Na2MnGe2Se6 (space group I4/mcm) was studied in PBE+D3 (remark: D3 may have made this false), where its unit-cell parameter a equals 7.639 angstrom and its unit-cell edge length c equals 18.755 angstrom. When it is measured, a = 7.772, c = 19.077 Å (153 K, diffraction).
Within HSE06 hybrid DFT, chalcopyrite MgSiAs2 (space group I-42d) is found to have a unit-cell parameter a of 5.920 angstrom, a unit-cell edge length c of 10.69 angstrom, a D_calc of 3.585 g/cm³, an average nearest-neighbour interatomic distance of 2.424 angstrom and an average bond length from As to its 4 closest atoms of 2.490 angstrom. Measurements on MgSiAs2 (I-42d) find a = 5.908, c = 10.6 Å.
rhombohedral cadmium selenide (CdSe) (space group R3m) was studied in r2SCAN meta-GGA, where its unit-cell parameter a equals 4.339 angstrom and its unit-cell edge length c equals 31.86 angstrom.
monoclinic CsCdInTe₃ (space group C2/c) was studied in GGA-PBE, where its unit-cell parameter a equals 12.865 angstrom, its lattice parameter b equals 12.865 angstrom, its unit-cell edge length c equals 24.901 angstrom and its crystallographic angle β equals 97.42 deg.
Within r2SCAN meta-GGA, half-Heusler TaPtGa is found to have a unit-cell parameter a of 6.021 angstrom, a D_calc of 13.56 g/cm³ and an average nearest-neighbour interatomic distance of 2.607 angstrom.
Within r2SCAN meta-GGA, cubic Ti₂MoCo (space group Fm3̄m) is found to have a unit-cell parameter a of 6.103 angstrom, a D_calc of 7.321 g/cm³ and an average nearest-neighbour interatomic distance of 2.643 angstrom.
Within r2SCAN meta-GGA, a Pt substitutional on Au (Pt_Au) in cubic Au₃Cu (space group Pm3̄m) (1 of 24 replaced) is found to have a unit-cell parameter a of 4.003 angstrom, an average distance from the dopant site to its 12 nearest neighbors of 2.804 angstrom and an atomic volume change ΔΩ/Ω0 of -0.651 %.
Within r2SCAN meta-GGA, a Sn substitutional on Sb (Sn_Sb) (site 3 of 3) in monoclinic Mo₂Sb₃ (space group C2/m) (1 of 18 replaced) is found to have a unit-cell parameter a of 14.52 angstrom, a lattice parameter b of 3.410 angstrom, a unit-cell edge length c of 10.45 angstrom, an average distance from the dopant site to its 5 nearest neighbors of 2.821 angstrom and an atomic volume change ΔΩ/Ω0 of -0.071 %.